| Compound | Space group | Case | Method | Result | expt. |
|---|---|---|---|---|---|
| TiNiGe | Pnma | - | PET-OMAD-S (machine-learned potential) | softest optical mode frequency at q = 0 (negative if unstable) 108.5 cm⁻¹; mean coefficient of linear thermal expansion at T = 300 K 9.826 ×10⁻⁶ K⁻¹; average Grüneisen parameter at 300 K 1.693; isobaric heat capacity Cp at T = 300 K 69.24 J/(mol K); entropy at 298.15 K 81.00 J/(mol K) | - |
| Sc2AsSe | P4/mmm | - | r2SCAN meta-GGA | softest optical mode frequency at q = 0 (negative if unstable) 97.83 cm⁻¹; mean coefficient of linear thermal expansion at T = 300 K 11.74 ×10⁻⁶ K⁻¹; linear thermal expansivity normal to the c-axis at 300 K 11.90 ×10⁻⁶ K⁻¹; CTE ∥ c at 300 K 11.41 ×10⁻⁶ K⁻¹; average Grüneisen parameter at 300 K 1.672; isobaric heat capacity Cp at T = 300 K 96.32 J/(mol K) | - |
| PbGa2MgN4 | I-42m, #121 | - | DFT (PBEsol) | softest optical mode frequency at q = 0 (negative if unstable) 134.0 cm⁻¹; mean coefficient of linear thermal expansion at T = 300 K 4.356 ×10⁻⁶ K⁻¹; average Grüneisen parameter at 300 K 0.793; isobaric heat capacity Cp at T = 300 K 149.68 J/(mol K); entropy at 298.15 K 151.36 J/(mol K) | - |
| HfSeH2 | R3m, #160 | - | PET-OMAD-S (machine-learned potential) | softest optical mode frequency at q = 0 (negative if unstable) 184.4 cm⁻¹; mean coefficient of linear thermal expansion at T = 300 K 3.607 ×10⁻⁶ K⁻¹; linear thermal expansivity normal to the c-axis at 300 K 3.716 ×10⁻⁶ K⁻¹; CTE ∥ c at 300 K 3.389 ×10⁻⁶ K⁻¹; average Grüneisen parameter at 300 K 0.652; isobaric heat capacity Cp at T = 300 K 56.72 J/(mol K) | - |
| ordered Sc0.25Ga0.5Al0.25N | P2/m, #10 | - | PET-OMAD-S (machine-learned potential) | softest optical mode frequency at q = 0 (negative if unstable) 140.9 cm⁻¹; mean coefficient of linear thermal expansion at T = 300 K 10.91 ×10⁻⁶ K⁻¹; average Grüneisen parameter at 300 K 2.159; isobaric heat capacity Cp at T = 300 K 38.94 J/(mol K); entropy at 298.15 K 34.12 J/(mol K) | - |
| Mo3Ag | Cmmm | - | r2SCAN meta-GGA | softest optical mode frequency at q = 0 (negative if unstable) 33.72 cm⁻¹; mean coefficient of linear thermal expansion at T = 300 K 8.277 ×10⁻⁶ K⁻¹; average Grüneisen parameter at 300 K 2.095; isobaric heat capacity Cp at T = 300 K 97.68 J/(mol K); entropy at 298.15 K 135.28 J/(mol K) | - |
| InNbO4 | P2/c | - | r2SCAN meta-GGA | softest optical mode frequency at q = 0 (negative if unstable) 119.0 cm⁻¹; mean coefficient of linear thermal expansion at T = 300 K 4.167 ×10⁻⁶ K⁻¹; average Grüneisen parameter at 300 K 0.874; isobaric heat capacity Cp at T = 300 K 113.94 J/(mol K); entropy at 298.15 K 111.30 J/(mol K) | - |
| cristobalite-type BPO4 | I-4 | at 8 GPa | PET-OMAD-S (machine-learned potential) | softest optical mode frequency at q = 0 (negative if unstable) 263.9 cm⁻¹; mean coefficient of linear thermal expansion at T = 300 K 2.767 ×10⁻⁶ K⁻¹; average Grüneisen parameter at 300 K 0.308; isobaric heat capacity Cp at T = 300 K 77.22 J/(mol K); entropy at 298.15 K 59.754 J/(mol K) | BPO4 (I-4) at ambient pressure: linear thermal expansion coefficient 9.4 10⁻⁶/K (powder, 298 to 1173 K, high-temperature X-ray diffraction) |
| MgAs2O6 | P-31m | - | r2SCAN meta-GGA | softest optical mode frequency at q = 0 (negative if unstable) 200.8 cm⁻¹; mean coefficient of linear thermal expansion at T = 300 K 7.720 ×10⁻⁶ K⁻¹; linear thermal expansivity normal to the c-axis at 300 K 5.216 ×10⁻⁶ K⁻¹; CTE ∥ c at 300 K 12.73 ×10⁻⁶ K⁻¹; average Grüneisen parameter at 300 K 1.196; isobaric heat capacity Cp at T = 300 K 150.84 J/(mol K) | - |
| Zr3HfN | Pm-3m, #221 | - | DFT (PBEsol) | softest optical mode frequency at q = 0 (negative if unstable) 141.6 cm⁻¹; mean coefficient of linear thermal expansion at T = 300 K 5.845 ×10⁻⁶ K⁻¹; average Grüneisen parameter at 300 K 1.246; isobaric heat capacity Cp at T = 300 K 114.65 J/(mol K); entropy at 298.15 K 156.80 J/(mol K) | - |
| ordered GaP0.5As0.5 | P21/m, #11 | - | DFT (PBEsol) | softest optical mode frequency at q = 0 (negative if unstable) 56.15 cm⁻¹; mean coefficient of linear thermal expansion at T = 300 K 6.555 ×10⁻⁶ K⁻¹; average Grüneisen parameter at 300 K 0.801; isobaric heat capacity Cp at T = 300 K 45.46 J/(mol K); entropy at 298.15 K 59.66 J/(mol K) | GaP0.5As0.5 (alloy, F-43m): linear thermal expansion coefficient 5.91 10⁻⁶/K (lattice constant measurements) |
| BaAgSb | P-6m2 | - | PET-OMAD-S (machine-learned potential) | softest optical mode frequency at q = 0 (negative if unstable) 57.49 cm⁻¹; mean coefficient of linear thermal expansion at T = 300 K 19.61 ×10⁻⁶ K⁻¹; linear thermal expansivity normal to the c-axis at 300 K 12.72 ×10⁻⁶ K⁻¹; CTE ∥ c at 300 K 33.37 ×10⁻⁶ K⁻¹; average Grüneisen parameter at 300 K 1.754; isobaric heat capacity Cp at T = 300 K 75.81 J/(mol K) | - |
| B20 CoSi | P213 | - | r2SCAN meta-GGA | softest optical mode frequency at q = 0 (negative if unstable) 207.9 cm⁻¹; mean coefficient of linear thermal expansion at T = 300 K 8.222 ×10⁻⁶ K⁻¹; average Grüneisen parameter at 300 K 1.848; isobaric heat capacity Cp at T = 300 K 42.50 J/(mol K); entropy at 298.15 K 39.54 J/(mol K) | linear thermal expansion coefficient 10.4 10⁻⁶/K (300 K, dilatometry), heat capacity 44.335 J/(mol K) (298.15 K), standard entropy 10.3 cal/(mol K) (single crystal, 298 K) |
| SrSe | P63/mmc, #194 | - | r2SCAN meta-GGA | softest optical mode frequency at q = 0 (negative if unstable) 79.39 cm⁻¹; mean coefficient of linear thermal expansion at T = 300 K 13.92 ×10⁻⁶ K⁻¹; linear thermal expansivity normal to the c-axis at 300 K 13.92 ×10⁻⁶ K⁻¹; CTE ∥ c at 300 K 13.93 ×10⁻⁶ K⁻¹; average Grüneisen parameter at 300 K 1.421; isobaric heat capacity Cp at T = 300 K 49.40 J/(mol K) | - |
| ScSbO4 | Cmmm, #65 | - | DFT (PBEsol) | softest optical mode frequency at q = 0 (negative if unstable) 112.4 cm⁻¹; direction-averaged optical dielectric constant 4.555; mean coefficient of linear thermal expansion at T = 300 K 3.801 ×10⁻⁶ K⁻¹; average Grüneisen parameter at 300 K 0.796; isobaric heat capacity Cp at T = 300 K 111.54 J/(mol K); entropy at 298.15 K 102.12 J/(mol K) | - |
| InRu2Ta | Fm-3m, #225 | - | DFT (PBEsol) | softest optical mode frequency at q = 0 (negative if unstable) 139.6 cm⁻¹; mean coefficient of linear thermal expansion at T = 300 K 6.646 ×10⁻⁶ K⁻¹; average Grüneisen parameter at 300 K 1.950; isobaric heat capacity Cp at T = 300 K 95.56 J/(mol K); entropy at 298.15 K 129.20 J/(mol K) | - |
| Zr2N | P42/mnm, #136 | - | PET-OMAD-S (machine-learned potential) | softest optical mode frequency at q = 0 (negative if unstable) 42.18 cm⁻¹; mean coefficient of linear thermal expansion at T = 300 K 5.614 ×10⁻⁶ K⁻¹; average Grüneisen parameter at 300 K 1.284; isobaric heat capacity Cp at T = 300 K 62.91 J/(mol K); entropy at 298.15 K 69.60 J/(mol K) | - |
| Al2Ru | I4/mmm, #139 | - | r2SCAN meta-GGA | softest optical mode frequency at q = 0 (negative if unstable) 259.4 cm⁻¹; mean coefficient of linear thermal expansion at T = 300 K 7.548 ×10⁻⁶ K⁻¹; linear thermal expansivity normal to the c-axis at 300 K 6.313 ×10⁻⁶ K⁻¹; CTE ∥ c at 300 K 10.02 ×10⁻⁶ K⁻¹; average Grüneisen parameter at 300 K 1.622; isobaric heat capacity Cp at T = 300 K 64.71 J/(mol K) | Al2Ru (orthorhombic TiSi2 type, Fddd): heat capacity 62.01 J/(mol K) (ceramic, 300 K, laser flash) |
| Ga2AlSbAs2 | Cm | - | PET-OMAD-S (machine-learned potential) | softest optical mode frequency at q = 0 (negative if unstable) 66.29 cm⁻¹; mean coefficient of linear thermal expansion at T = 300 K 5.060 ×10⁻⁶ K⁻¹; average Grüneisen parameter at 300 K 0.574; isobaric heat capacity Cp at T = 300 K 139.14 J/(mol K); entropy at 298.15 K 202.20 J/(mol K) | - |
| ordered Mg0.5Cd0.5SiP2 | I-4, #82 | - | r2SCAN meta-GGA | softest optical mode frequency at q = 0 (negative if unstable) 92.58 cm⁻¹; mean coefficient of linear thermal expansion at T = 300 K 4.136 ×10⁻⁶ K⁻¹; average Grüneisen parameter at 300 K 0.612; isobaric heat capacity Cp at T = 300 K 83.96 J/(mol K); entropy at 298.15 K 94.72 J/(mol K) | - |
| Al2YScN4 | P2/m, #10 | - | r2SCAN meta-GGA | softest optical mode frequency at q = 0 (negative if unstable) 118.4 cm⁻¹; mean coefficient of linear thermal expansion at T = 300 K 8.984 ×10⁻⁶ K⁻¹; average Grüneisen parameter at 300 K 2.042; isobaric heat capacity Cp at T = 300 K 150.32 J/(mol K); entropy at 298.15 K 123.44 J/(mol K) | - |
| Al2GaIn3Sb6 | Pmm2, #25 | - | PET-OMAD-S (machine-learned potential) | softest optical mode frequency at q = 0 (negative if unstable) 35.97 cm⁻¹; mean coefficient of linear thermal expansion at T = 300 K 1.290 ×10⁻⁶ K⁻¹; average Grüneisen parameter at 300 K 0.141; isobaric heat capacity Cp at T = 300 K 284.4 J/(mol K); entropy at 298.15 K 481.2 J/(mol K) | - |
| SnSi2 | C2/m, #12 | - | PET-OMAD-S (machine-learned potential) | softest optical mode frequency at q = 0 (negative if unstable) 63.13 cm⁻¹; mean coefficient of linear thermal expansion at T = 300 K 2.578 ×10⁻⁶ K⁻¹; average Grüneisen parameter at 300 K 0.344; isobaric heat capacity Cp at T = 300 K 65.28 J/(mol K); entropy at 298.15 K 86.79 J/(mol K) | - |
| A15 PtNb3 | Pm-3n, #223 | - | DFT (PBEsol) | softest optical mode frequency at q = 0 (negative if unstable) 67.67 cm⁻¹; mean coefficient of linear thermal expansion at T = 300 K 6.492 ×10⁻⁶ K⁻¹; average Grüneisen parameter at 300 K 1.808; isobaric heat capacity Cp at T = 300 K 99.36 J/(mol K); entropy at 298.15 K 144.20 J/(mol K) | - |